Calculations on ordered Cs$_{0.75}$Li$_{0.25}$F in Pm$\bar{3}$m, no. 221 with DFT (PBEsol) yield a calculated E$_g$ of 4.27 eV. Calculations on SrRa$_2$I$_6$ in I4/mmm, no. 139 with r2SCAN+rVV10 yield a ΔH$_f$ of -1.98 eV atom⁻¹. Calculations on ordered Mg$_{0.5}$Zn$_{0.5}$O in I$\bar{4}$2d, no. 122 with HSE06 hybrid DFT yield a calculated E$_g$ of 3.73 eV. Measurements on Mg0.5Zn0.5O (alloy, P63mc) find a band gap of 4.5 eV (film). Calculations on AlZr$_6$Si in Pm$\bar{3}$, no. 200 with r2SCAN meta-GGA yield a site magnetic moment (max.) of 0.11 Bohr magnetons, a μ$_{0M}$ of 0.10 T, a magnitude of the spin polarisation P at the Fermi energy of 18 % and a magnetic energy difference ΔE = E$_{other}$ − E$_{FM}$ (lowest-energy other order) of 6 meV per magnetic atom. With r2SCAN meta-GGA, we obtain for C15 Mo$_2$Zr in Fd$\bar{3}$m, no. 227 (at 5 GPa) a D(E) averaged from about 0.2 eV below to about 0.2 eV above E$_F$ of 0.503 states/eV per atom, a Drude ħω_p (rms average over x, y and z) of 5.226 eV and a product of resistivity and electron mean free path, averaged over directions of 11.64 10⁻¹⁶ Ω m². With DFT-LDA, we obtain for D022 TiAl3 in I4/mmm a minimum optical phonon frequency ω$_{min}$ at the Γ point (imaginary modes negative) of 204.7 1/cm. Calculations on Y$_2$LaSi$_2$ in Cmmm, no. 65 with r2SCAN meta-GGA (remark: the magnetic order is undecided) yield a net magnetization of 0.07 μB/atom. Calculations on ordered KNaSe$_{1.5}$S$_{1.5}$ in P1, no. 1 with r2SCAN+rVV10 yield a static relative permittivity of 10.8. With r2SCAN meta-GGA, we obtain for W2Al3 in I4/mmm (on the lattice of Ru2Al3) a ρλ figure of merit for c-axis transport of 10.35 10⁻¹⁶ Ω m². With DFT (PBEsol), we obtain for CaThSc2Si2 in P4/nmm a cell volume per atom of 23.4 Å³/atom. With r2SCAN with independent particles and HSE06's gap, where absorption reaches 1 per μm, we obtain for In$_3$AsSe$_3$ in Amm2, no. 38 (gap: HSE06, wavelength: 589, thickness: 500) an absorption onset (α = 1 μm⁻¹) of 1.62 eV. With Stillinger-Weber (force field), we obtain for Zn2SSe in P-4m2 (+1.5% biaxial strain in the (001) plane) a cell volume per atom of 21.8 Å³/atom. Calculations on Ti$_2$NaN$_3$ in P$\bar{3}$m1, no. 164 with DFT (PBEsol) yield a static relative permittivity of 76.7. With r2SCAN+rVV10, we obtain for lead monoxide in Cmce, no. 64 a net magnetization of 0.00 μB/atom. Calculations on the (0001) surface of ThNi2 in P6/mmm (no spin) with r2SCAN+rVV10 yield a γ$_{surf}$ of 1.89 J m⁻². With r2SCAN+rVV10, we obtain for AlCuLi$_2$ in R$\bar{3}$m, no. 166 a calculated E$_g$ of 0.00 eV.